First ionisation energy
- H: 13.60 eV
- He: 24.59 eV